Calculated properties

When the Fd-3m ZnGa2O4(111)/R-3m Al4C3(0001) interface is calculated with r2SCAN+rVV10, the work of separation is 2.07 J/m², the shortest distance across is 1.90 Å and the interface dipole is -0.299 eV.
We ran Boltzmann equation in PET-MAD, on a structure that the potential relaxed and DFT didn't on Mg2TiO4 (space group Fd-3m) (temperature: 300) and found that its share of the lattice thermal conductivity that is tunnelling between modes at 300 K by the Boltzmann equation in a learned potential is 2.70 %, its share of the heat-carrying phonons' scattering that is by four-phonon collisions at 300 K by the Boltzmann equation in a learned potential is 3.1 %, its free path beyond which half of the heat is carried at 300 K by the Boltzmann equation in a learned potential is 59.0 nm, its lattice thermal conductivity along a at 300 K by the Boltzmann equation in a learned potential is 27.78 W/(m K), its lattice thermal conductivity along b at 300 K by the Boltzmann equation in a learned potential is 27.78 W/(m K) and its lattice thermal conductivity along c at 300 K by the Boltzmann equation in a learned potential is 27.78 W/(m K).
We ran r2SCAN with HSE06 band edges on Pt vacancy in La2MgPtO6 (space group P21/c) (in the growth that favours it most) (remark: further charges may be stable) and found that its formation energy with Fermi level at valence band top (charge 0) is 6.16 eV, its formation energy with Fermi level at valence band top (charge -2) is 7.79 eV, its formation energy with Fermi level at valence band top (charge -3) is 8.18 eV and its formation energy with Fermi level at valence band top (charge -4) is 9.27 eV.
We ran r²SCAN on a two-dimensional crystal of antimony sulfide (uniaxial strain εxx = -1.6%, x ∥ shortest lattice vector) and found that its transverse strain in the plane is 1.116 %.
When monoclinic Na3ErV2O8 (space group P21/c) is calculated with r²SCAN, the mean electron mass is 2.60 m_e.
When a Fm-3m Ag(100)/Pnma SrZrO3(010) Schottky contact is calculated with r2SCAN+rVV10 with HSE06 band edges (remark: this method failed a lab check: a barrier's change between two metals on one substrate), the electron barrier is 1.82 eV and the hole barrier is 3.48 eV.
We ran a hydrogen-like model (on r2SCAN+rVV10's band mass) on As_Se in hexagonal tungsten diselenide (space group P63/mmc) (remark: a hydrogen-like estimate) and found that its defect's deepest level, from the nearer band edge is 0.09 eV and its As's acceptor level above the valence-band top is 0.09 eV.
When tetragonal VMoPt2 (space group P4/mmm) is calculated with r²SCAN, the unscreened plasma energy of free electrons is 4.96 eV, the least unscreened plasma energy over polarisations is 4.66 eV, the sunlight absorbed by an opaque piece is 36 %, the daylight through a 10 nm film is 10 %, the width of hyperbolic range is 0.00 eV and the mean interband ε2 from 800 to 2500 nm is 42.
We ran r2SCAN with HSE06 band edges on As_Si in triclinic Ag10Si4O13 (space group P-1) (Wyckoff position 2i (0.07, 0.97, 0.25), chemical potentials set by the decomposition products) and found that its formation energy with Fermi level at valence band top (charge +1) is -0.42 eV, its formation energy with Fermi level at valence band top (charge 0) is 1.16 eV and its formation energy with Fermi level at valence band top (charge -1) is 3.03 eV.
We ran r2SCAN+rVV10 on monoclinic NaYTiNbO6 (space group P21) and found that its bulk modulus is 177 GPa.
When electrons in WC-type NbN (space group P-6m2) is calculated with HSE06 + SOC, the Seebeck coefficient at 300 K (doping 1e+18 per cm³) is 6 μV/K, the Seebeck coefficient at 300 K (doping 1e+19 per cm³) is 5 μV/K, the Seebeck coefficient at 300 K (doping 1e+20 per cm³) is -7 μV/K and the Seebeck coefficient at 300 K (doping 1e+21 per cm³) is -23 μV/K.
We ran r2SCAN+rVV10 on Fm-3m Mg2Si(110) on R-3m CaCN2(01-12) and found that its work of separation is 0.74 J/m², its shortest distance across is 2.18 Å and its interface dipole is 1.43 eV.
When orthorhombic SrAgZn3 (space group Cmcm) is calculated with r²SCAN, the nearest neighbours (Zn–Zn) is 2.56 Å, the nearest neighbours (Ag–Zn) is 2.64 Å and the nearest neighbours (Sr–Zn) is 3.33 Å.
We ran r²SCAN on Fe3IrN (space group Pm-3m) and found that its net moment is 1.89 μB/atom.
When KN3O4 (P21/c) is measured, the formation enthalpy is -264.18 kJ/mol. We ran r²SCAN on monoclinic potassium dinitramide (space group P21/c) and found that its energy of formation is -0.45 eV/atom.
When B_Sn in half-Heusler TaCoSn (under the most favorable growth conditions for the defect) is calculated with r2SCAN with HSE06 band edges (remark: further charges may be stable), the formation energy with Fermi level at valence band top (charge -1) is 4.29 eV.
We ran r2SCAN + SOC on valence-band holes in cubic Dy3InC (space group Pm-3m) (remark: The undoped crystal's own electrons and holes change the coefficient by 10 μV/K or more up to 10²⁰ per cm³ at 300 K, up to 10²⁰ at 600 K and up to 10²¹ at 900 K, and the second set's often at heavier doping and lower temperature too. Those values, of which some even have their sign reversed, hang on the overlap, and on giving electrons and holes the same relaxation time. r2SCAN can close a real gap. In the DFT code and without spin-orbit coupling, HSE06 gives these bands no gap) and found that its highest power factor over relaxation time (300 K) is 7.7 ×10¹⁰ W/(m K² s), its highest power factor over relaxation time (600 K) is 25 ×10¹⁰ W/(m K² s) and its highest power factor over relaxation time (900 K) is 31 ×10¹⁰ W/(m K² s).
We ran rVV10 on a two-dimensional crystal of PuBr3-type neodymium bromide (1 monolayer) (remark: doubtful) and found that its cleavage energy is 0.30 J/m2.
We ran r²SCAN on rhombohedral ordered PbCdS1.5Se0.5 (space group R-3m) and found that its energy of formation is -0.69 eV/atom.
When CaMnO(AsO4) (space group P212121) is calculated with r2SCAN+U, the energy of formation is -2.25 eV/atom.
Experiment gives unstrained BaSi2 (P-3m1) a volume of 25.20 Å³/atom (diffraction). We ran GGA-PBEsol on cubic barium disilicide ((001)-plane biaxial strain: -1.2%) and found that its volume is 24.3 Å³/atom.
We ran r²SCAN on tetragonal LaAg2Ga2 (space group I4/mmm) (lattice parameters set to LaAg2Si2 values) and found that its density of states within about 0.2 eV of the Fermi level is 0.562 states/eV per atom.
We ran BEEF-vdW on a (10-10)-oriented film of AuGa (approximately 10 Å thick) and found that its work function is 4.40 eV.
We ran r2SCAN+rVV10 on the P-3m1 PtSe2(0001)/R-3c Al2O3(0001) interface and found that its shortest distance across is 2.75 Å and its interface dipole is -0.418 eV.
We ran r2SCAN+rVV10 on trigonal Eu3O(OH)4 (space group P-3m1) and found that its reflectance (450 nm) is 9 %, its reflectance (550 nm) is 11 %, its reflectance (633 nm) is 11 % and its reflectance (650 nm) is 11 %.
When tetragonal NiPt6In (space group P4/mmm) is calculated with r²SCAN, the field gradient Vzz (Ni) is 1.23 ×10²¹ V/m², the field gradient's asymmetry (Ni) is 0.18, the quadrupole coupling size (Ni) is 4.83 MHz, the highest NQR line (Ni) is 2.43 MHz, the field gradient Vzz (In) is 1.44 ×10²¹ V/m² and the field gradient's asymmetry (In) is 0.24.
When gallogermanate iodide sodalite (Na4Ga3Ge3O12I) is calculated with r²SCAN, the energy of formation is -1.96 eV/atom.
When VNi4Ir (space group C2/m) is calculated with r2SCAN + SOC, the orbital moments (spins along [1 0 −0.08], V) is -0.003 μB and the orbital moments (spins along b, V) is -0.009 μB.
When orthorhombic ordered Cd0.6Hg0.4Te (space group Imm2) is calculated with r²SCAN, the hole mass (harmonic mean over directions) is 0.116 m_e.
When orthorhombic lead(II) sulfide (space group Cmcm) is calculated with r2SCAN shifted to the HSE06 gap + SOC, the calculated onset above band gap is 0.07 eV, the onset of direct absorption at 10 per μm is 1.79 eV, the direct absorption at 589 nm is 27 per μm and the efficiency of an ideal solar cell 0.5 μm thick by direct absorption is 30.8 %.
When the I41/amd CaCrO4(100)/P63/mmc GaS(0001) interface is calculated with r2SCAN+rVV10, the work of separation is 0.282 J/m², the shortest distance across is 2.98 Å and the interface dipole is 0.0548 eV.
When orthorhombic Zr11Co4Ga9 (space group Cmmm) is calculated with r²SCAN, the volume is 17.5 Å³/atom.